r2SCAN and r2SCAN+rVV10 predicts that Rb3As (space group P63/mmc) has a static permittivity of 13.6.
r²SCAN predicts that CaBr3 (space group P-1) has a static permittivity of 10.8.
GGA-PBEsol predicts that CdGa2Se3Te (space group P1) (remark: doubtful) has a static permittivity of 11.7.
GGA-PBEsol predicts that LaScV2O8 (space group I-4m2) has a static permittivity of 23.0.
LDA predicts that eulytite (Bi4Si3O12) has a static permittivity of 16.1. Experiment gives it a static permittivity of 13.7 (single crystal, dielectric measurement versus frequency).
r2SCAN and r2SCAN+rVV10 gives K2SrCdSb2 (space group Pmc2_1) a static permittivity of 14.5.
HSE predicts that SbBO3 (space group Pc) has a static permittivity of 11.0.
r2SCAN and r2SCAN+rVV10 predicts that ordered Hg0.5Zn0.5Te (space group P-4m2) has a static permittivity of 16.2.
SOGGA gives MgTiF6 (space group Fm-3m) a static permittivity of 6.1.
r2SCAN and r2SCAN+rVV10 gives alpha-TiNBr (space group Pmmn) a static permittivity of 37.0.
r²SCAN gives SrAl2O4 (space group C2) a static permittivity of 10.6.
GGA-PBEsol predicts that CaO (space group Cmcm) has a static permittivity of 12.0. When CaO (Fm-3m) is measured, the static permittivity is 11.8 (283 K, dielectric measurement at 2 MHz).
r²SCAN gives rhombohedral double perovskite Ba2BiTaO6 (at a pressure of 5 GPa) a static permittivity of 63.6.
r²SCAN predicts that Na3In2GaO6 (space group P-31m) (uniaxial [0001] strain of +1%) has a static permittivity of 11.6.
r2SCAN and r2SCAN+rVV10 gives Sr2GeS4 (space group Ama2) a static permittivity of 10.3.
r²SCAN gives BaCa2F6 (space group C2/m) a static permittivity of 6.9.
HSE gives Ti2PoO6 (space group C2/c) a static permittivity of 125.6.
r²SCAN gives K2AcLaSe4 (space group P2/m) a static permittivity of 11.6.
GGA-PBEsol predicts that ordered BeSiP1.5As0.5 (space group C2) (remark: doubtful) has a static permittivity of 11.1.
r2SCAN+rVV10 and HSE06 predicts that AuSnF6 (space group P-1) has a static permittivity of 5.9.
GGA-PBEsol predicts that LaYMo2N6 (space group Amm2) (-2.25% biaxial strain in the (010) plane) (remark: doubtful) has a static permittivity of 27.7.
r2SCANh predicts that LiN3 (space group C2/m) has a static permittivity of 9.4.
r2SCAN+U+rVV10 and HSE06 predicts that MoBr3 (space group P63/mcm) has a static permittivity of 5.2.
r2SCAN+rVV10 predicts that InSb3S6 (space group C2/m) has a static permittivity of 67.2.